Computed values

* L12 TiIr3 [Pm-3m]: LDA average volume per atom 13.8 A^3/atom [measured: volume 14.21 Å³/atom (diffraction)]
* ordered In0.2Ga0.8Sb [Imm2, #44]: HSE06 (remark: doubtful: it includes the strain energy of another functional's geometry) E_form -0.24 eV per atom
* MgMo2O5 [Cmcm]: r²SCAN+U √⟨u²⟩ per Cartesian component for Mg at 0 K 0.051 Å, √⟨u²⟩ per Cartesian component for Mo at 0 K 0.031 Å, √⟨u²⟩ per Cartesian component for O at 0 K 0.057 Å
* K2RhH2F8 [P2_1/c, #14]: r²SCAN convex hull distance ΔE_hull 0.0 meV per atom, crystal binding energy relative to isolated atoms 3.68 eV per atom, crystallographic density Dx 3.06 g/cm3
* Ba2TaO5 [Pnma]: HSE06 maximum magnitude of the atomic-sphere moment μ(O) 0.65 μ_B
* Ca3WO6 [P21/c], at 4.5 GPa: PBEsol average volume per atom 12.3 A^3/atom [measured: Ca3WO6 (P21/c) at ambient pressure: volume 12.91 Å³/atom (diffraction)]
* La2CoZnSb [P4/mmm, #123]: r²SCAN+rVV10 Co NQCC (absolute value) 183 MHz, max. NQR freq. (Co) 39.3 MHz, principal component of the electric field gradient at the zinc site -16.7 ×10²¹ V/m², EFG asymmetry parameter η at the Zn site 0.00, Zn NQCC (absolute value) 49.4 MHz, max. NQR freq. (Zn) 14.8 MHz
* BaSr3Pd [Pm-3m, #221]: r²SCAN Sr–Pd nearest-neighbor distance 3.08 Å, Ba–Sr nearest-neighbor distance 4.35 Å